Calculated properties

zinc nickel aluminum oxide (ZnNiAl4O8) (R3m) by r2SCAN+U and HSE06 → clamped-ion dielectric permittivity ε(∞) 3.23, ionic dielectric constant 5.53, refraction index 1.80, n_max − n_min 0.007, optical reflectivity at photon energies below E_g 0.081, electronic polarizability α_e 13.5 Å³ per formula unit
ZrTiO4 (zirconium titanate) (P2_12_12) by r²SCAN → clamped-ion dielectric permittivity ε(∞) 5.65, ionic dielectric constant 67.3, refraction index 2.38, n_max − n_min 0.141, optical reflectivity at photon energies below E_g 0.166, electronic polarizability α_e 9.90 Å³ per formula unit [expt.: ZrTiO4 (Pbcn): refractive index = 2.2 (film, at 500 nm)]
NiGa2S4 (nickel gallium sulfide) (P-3m1) by r2SCAN+rVV10 and PBEsol+U → clamped-ion dielectric permittivity ε(∞) 6.84, ionic dielectric constant 2.41, refraction index 2.61, n_max − n_min 0.223, optical reflectivity at photon energies below E_g 0.200, electronic polarizability α_e 21.4 Å³ per formula unit
Cd3PCl3 (P-3m1) by HSE06 → clamped-ion dielectric permittivity ε(∞) 4.30, refraction index 2.07, n_max − n_min 0.077, optical reflectivity at photon energies below E_g 0.122, electronic polarizability α_e 22.4 Å³ per formula unit
chalcopyrite cadmium silicon arsenide by r²SCAN → clamped-ion dielectric permittivity ε(∞) 11.4, ionic dielectric constant 2.48, refraction index 3.38, n_max − n_min 0.014, optical reflectivity at photon energies below E_g 0.295, electronic polarizability α_e 17.8 Å³ per formula unit [expt.: electronic permittivity = 11.6 (in the basal plane)]
FeGeS (P2_1/c) by HSE06 → clamped-ion dielectric permittivity ε(∞) 16.0, refraction index 4.00, n_max − n_min 0.447, optical reflectivity at photon energies below E_g 0.360, electronic polarizability α_e 8.35 Å³ per formula unit
PbZrO3 (Amm2) by r2SCANh → clamped-ion dielectric permittivity ε(∞) 5.20, minimum optical phonon frequency at q = 0 -82 cm^-1, highest zone-centre phonon wavenumber with the longitudinal-optical (LO) correction 689 cm^-1 [expt.: PbZrO3 (Pbam): electronic permittivity = 4.8]
barium chlorapatite (Ba5(PO4)3Cl) by HSE06 → clamped-ion dielectric permittivity ε(∞) 2.86, refraction index 1.69, n_max − n_min 0.000, optical reflectivity at photon energies below E_g 0.066, electronic polarizability α_e 32.2 Å³ per formula unit [expt.: refractive index = 1.701 (at 589 nm, in the basal plane)]
potassium calcium uranium oxide (K4CaU3O12) (Im-3m) by HSE06 → clamped-ion dielectric permittivity ε(∞) 3.74, refraction index 1.93, n_max − n_min 0.000, optical reflectivity at photon energies below E_g 0.101, electronic polarizability α_e 36.3 Å³ per formula unit
La(CN2)F (Cmcm) by r²SCAN → clamped-ion dielectric permittivity ε(∞) 4.04, ionic dielectric constant 10.4, refraction index 2.01, n_max − n_min 0.361, optical reflectivity at photon energies below E_g 0.113, electronic polarizability α_e 7.97 Å³ per formula unit
LiY(BH4)4 (P-42m) by r2SCAN and r2SCAN+rVV10 → clamped-ion dielectric permittivity ε(∞) 2.52, ionic dielectric constant 1.50, refraction index 1.59, n_max − n_min 0.073, optical reflectivity at photon energies below E_g 0.052, electronic polarizability α_e 16.7 Å³ per formula unit
orthorhombic perovskite yttrium scandate by r²SCAN → clamped-ion dielectric permittivity ε(∞) 4.35, ionic dielectric constant 21.7, refraction index 2.08, n_max − n_min 0.054, optical reflectivity at photon energies below E_g 0.124, electronic polarizability α_e 7.71 Å³ per formula unit
Ba5HfN4F2 (Amm2) by r²SCAN → clamped-ion dielectric permittivity ε(∞) 5.40, ionic dielectric constant 9.78, refraction index 2.32, n_max − n_min 0.097, optical reflectivity at photon energies below E_g 0.159, electronic polarizability α_e 37.5 Å³ per formula unit
potassium copper zirconium sulfide (KCuZrS3) (Cmcm) by HSE06 → clamped-ion dielectric permittivity ε(∞) 6.29, refraction index 2.51, n_max − n_min 0.721, optical reflectivity at photon energies below E_g 0.185, electronic polarizability α_e 19.8 Å³ per formula unit
CaIn2O4 (Fd-3m) by r²SCAN → clamped-ion dielectric permittivity ε(∞) 3.71, ionic dielectric constant 5.59, refraction index 1.93, n_max − n_min 0.000, optical reflectivity at photon energies below E_g 0.100, electronic polarizability α_e 11.3 Å³ per formula unit
2H-tungsten disulphide (P6_3/mmc) by r2SCAN and r2SCAN+rVV10 → clamped-ion dielectric permittivity ε(∞) 10.5, ionic dielectric constant 0.02, refraction index 3.24, n_max − n_min 1.350, optical reflectivity at photon energies below E_g 0.279, electronic polarizability α_e 9.99 Å³ per formula unit [expt.: refractive index = 2.44 (layered, uniaxial, at 1550 nm, along c, spectroscopic ellipsometry), size of the birefringence = 1.31 (roughly, optically negative, for light of 1,550 nm, by spectroscopic ellipsometry, on exfoliated multilayer flakes); WS2 (3R, R3m): electronic permittivity = 6.8 (along c, from reflectance at 0.83 um, at liquid-nitrogen temperature)]